Task: estimate the hybrid DFT (HSE06) result for Cd3IrO6 in P21/c.
Answer: theoretical energy gap 1.44 eV

Task: estimate the DFT (r2SCAN) result for rhombohedral PdPtAu2 in R3m.
Answer: resistivity–mean free path product along the worst axis 16.4 ×10⁻¹⁶ Ω m²

Task: estimate the r²SCAN+rVV10 result for trigonal Y3Bi2Se in P-3m1.
Answer: elastic stiffness constant C11 117 GPa, elastic stiffness constant C12 33.3 GPa, elastic stiffness constant C13 49.6 GPa, elastic stiffness constant C33 105 GPa, elastic stiffness constant C44 58.1 GPa and elastic stiffness constant C14 19.9 GPa

Q: What does DFT (r2SCAN) give for YRuIrGa2 in I-4m2?
A: The yttrium 4d occupation number per atom is 1.8, the occupied Y 4d band center relative to the Fermi level is -2.66 eV, the ruthenium 4d occupation number per atom is 7.5, the occupied Ru 4d band center relative to the Fermi level is -1.83 eV, the iridium 5d occupation number per atom is 8.1 and the occupied Ir 5d band center relative to the Fermi level is -2.56 eV.

Task: estimate the DFT (r2SCAN) result for orthorhombic Ba8Au3In2 in Cmmm.
Answer: mean Bader effective charge Q_B of Ba 1.07 e, mean Bader effective charge Q_B of Au -1.55 e and mean Bader effective charge Q_B of In -1.97 e

Q: What does DD-RSH-CAM give for the Li self-interstitial in cation-ordered rock-salt trilithium niobate (remark: further charges may be stable)?
A: The transition level ε(+/0) measured from the VBM is 5.83 eV and the donor ionization energy (+/0) is 1.54 eV.

Q: What does DFT (r2SCAN) give for hexagonal La10Si8O3 in P6/mmm?
A: The lightness in the CIE L*a*b* color space is 72, the CIELAB red-green coordinate a* is 4, the b* coordinate in CIELAB colour space is 2 and the CIE 1976 a,b chroma is 4.

Task: estimate the DFT (r2SCAN) result for monoclinic Au5Sn2Ge2 in C2/m.
Answer: ΔH_f 0.03 eV per atom

Q: What does r²SCAN with HSE06 band edges give for Al replacing Sn in wurtz-kesterite Li2ZnSnSe4?
A: The zero-phonon line for electron capture in charge state 0 is 1.98 eV, the lattice reorganization energy λ (e⁻ capture, initial q = 0) is 0.71 eV, the mean phonon energy ħω for electron capture at q = 0 is 26 meV, the S (Huang–Rhys, lower bound) for e⁻ capture at q = 0 is 27.6, the classical ΔE_b for nonradiative electron capture at charge 0 is 0.57 eV and the PL peak position for radiative electron capture by the 0 charge state is 1.27 eV.

Task: estimate the DFT (r2SCAN) result for monoclinic CaCuAu11 in C2/m.
Answer: lightness in the CIE L*a*b* color space 82, CIELAB red-green coordinate a* 4, b* coordinate in CIELAB colour space 12 and CIE 1976 a,b chroma 13

Task: estimate the DFT (r2SCAN) result for RbKF2 in R-3m.
Answer: size of the K NMR quadrupolar coupling C_Q 1.20 MHz, maximum potassium nuclear quadrupole resonance (NQR) frequency 0.601 MHz, principal EFG component V_zz at the F site -0.026 ×10²¹ V/m² and asymmetry parameter η of the F EFG tensor 0.00

Q: What does DFT (r2SCAN) give for tetragonal Ca2AgAu3Zn4 in P-4m2?
A: The elastic stiffness constant C11 is 81.2 GPa, the elastic stiffness constant C12 is 68.1 GPa, the elastic stiffness constant C13 is 75.6 GPa, the elastic stiffness constant C33 is 115 GPa, the elastic stiffness constant C44 is 22.8 GPa and the elastic stiffness constant C66 is 23.2 GPa.

Task: estimate the r²SCAN+rVV10 result for Rb8I4Br3 in C2/m.
Answer: average Bader volume of Rb 33.2 Å3, average Bader volume of I 63.2 Å3 and average Bader volume of Br 53.2 Å3

Q: What does hybrid DFT (HSE06) give for tetragonal sodium tetrathiophosphate?
A: The theoretical energy gap is 3.32 eV.
In the lab, it shows a band gap of 4.05 eV (powder, UV-vis diffuse reflectance).

Task: estimate the DFT (r2SCAN) result for cubic ScZrFe4 in F-43m.
Answer: shear modulus μ 81 GPa and elastic modulus (E) 201 GPa

Task: estimate the r²SCAN+rVV10 result for a neutral Cd vacancy in tetragonal Mg3CdS4 in P-4m2 (Cd-rich).
Answer: defect formation energy 4.69 eV

Task: estimate the r²SCAN with HSE06 band edges result for Si replacing Al in monoclinic GaAl2N3 in Cm (site 2a at 0.67 0 0.33).
Answer: transition level ε(+/0) measured from the VBM 4.63 eV and donor ionization energy (+/0) 0.05 eV

Task: estimate the DFT (PBEsol) result for cubic Mo3Ir in Pm-3n.
Answer: DOS within ~0.4 eV of E_F 1.087 states/eV per atom

Q: What does DFT (r2SCAN) give for trigonal Cs2LiAgF6 in P-3m1?
A: The size of the Li NMR quadrupolar coupling C_Q is 0.118 MHz, the maximum lithium nuclear quadrupole resonance (NQR) frequency is 0.059 MHz, the principal EFG component V_zz at the Ag site is -0.75 ×10²¹ V/m², the asymmetry parameter η of the Ag EFG tensor is 0.00, the principal EFG component V_zz at the F site is 13.4 ×10²¹ V/m² and the asymmetry parameter η of the F EFG tensor is 0.13.

Task: estimate the DFT (r2SCAN) result for tetragonal LaSc5Al4 in P4/mmm.
Answer: C_abs/V of a small sphere in water (400–700 nm) 15 μm²/μm³ and C_abs/V of a small sphere in water (700–1350 nm) 4.0 μm²/μm³

Task: estimate the DFT (r2SCAN) result for tetragonal Sc2Ni5AlB2 in P4/mbm.
Answer: lightness in the CIE L*a*b* color space 71, CIELAB red-green coordinate a* 4, b* coordinate in CIELAB colour space 3 and CIE 1976 a,b chroma 6

Task: estimate the r²SCAN+rVV10 result for orthorhombic Na2H in Ibam.
Answer: minimum plasma frequency over polarization directions 2.00 eV, intermediate-to-maximum principal plasma frequency ratio 0.61, solar absorptivity of a planar surface 49 %, daylight transmittance at a film thickness of 10 nm 71 %, Q_LSP (−ε′/ε″) at 1550 nm 1.09 and spectral reflectance at 1550 nm 57 %

Q: What does DFT (r2SCAN) give for Y2ZrInC in P4/mmm?
A: The principal EFG component V_zz at the Y site is -19.3 ×10²¹ V/m², the asymmetry parameter η of the Y EFG tensor is 0.16, the principal EFG component V_zz at the Zr site is -29.5 ×10²¹ V/m², the asymmetry parameter η of the Zr EFG tensor is 0.00, the size of the Zr NMR quadrupolar coupling C_Q is 126 MHz and the maximum zirconium nuclear quadrupole resonance (NQR) frequency is 37.7 MHz.

Q: What does DFT (PBEsol) give for Cu3BiSe4 in P-43m (remark: without LO-TO splitting)?
A: The highest-frequency Γ mode without LO–TO splitting is 200 cm^-1.